Simulation summary

1. rhombohedral Gd2Fe17 in R-3m: DFT-r2SCAN magnetic moment per atom 1.52 μB/atom [expt.: saturation moment per atom 1.21 μB (Th2Zn17 type, 4.2 K)]
2. BaTi4S8 in R-3m: DFT-r2SCAN (remark: the magnetic order is undecided) magnetic moment per atom 0.04 μB/atom
3. Co-Ti compound CoTi₃ in P4/mmm: DFT-PBEsol magnetic moment per atom 0.06 μB/atom
4. indium gallium nitride In₃GaN₄ in Cm: DFT-r2SCAN magnetic moment per atom 0.00 μB/atom
5. Na₂POS₂ in C2/m: r²SCAN+rVV10 magnetic moment per atom 0.00 μB/atom
6. Li8SnSi in P4/m: DFT-PBEsol magnetic moment per atom 0.00 μB/atom
7. lithium chromium fluoride LiCr₂F₆ in P321: r²SCAN+U magnetic moment per atom 0.56 μB/atom
8. CsAgSi₂Cl₆ in Fm3̄m: r²SCAN+rVV10 magnetic moment per atom 0.00 μB/atom
9. barium mercury bromide BaHgBr₂ in Fm3̄m: r²SCAN+rVV10 magnetic moment per atom 0.00 μB/atom
10. RbP₃O₈ in P1: DFT-r2SCAN magnetic moment per atom 0.00 μB/atom
11. gallium oxide Ga₂O₃ in P3̄m1: DFT-HSE06 magnetic moment per atom 0.00 μB/atom
12. Ni-Fe compound Ni₃Fe in R3̄m, +1.5% equibiaxial strain in (0001): PW91 magnetic moment per atom 1.14 μB/atom [expt.: unstrained Ni3Fe (Pm-3m): saturation moment per atom 1.183 μB (magnetic induction)]
13. rubidium magnesium arsenide RbMgAs in P4/nmm: DFT-r2SCAN magnetic moment per atom 0.00 μB/atom
14. TiF2 in Fm-3m: WC magnetic moment per atom 0.67 μB/atom
15. Ba3SiO3 in P42/mcm: DFT-r2SCAN magnetic moment per atom 0.00 μB/atom
16. rubidium potassium sulfide Rb₃K₇S₅ in C2: DFT-r2SCAN magnetic moment per atom 0.00 μB/atom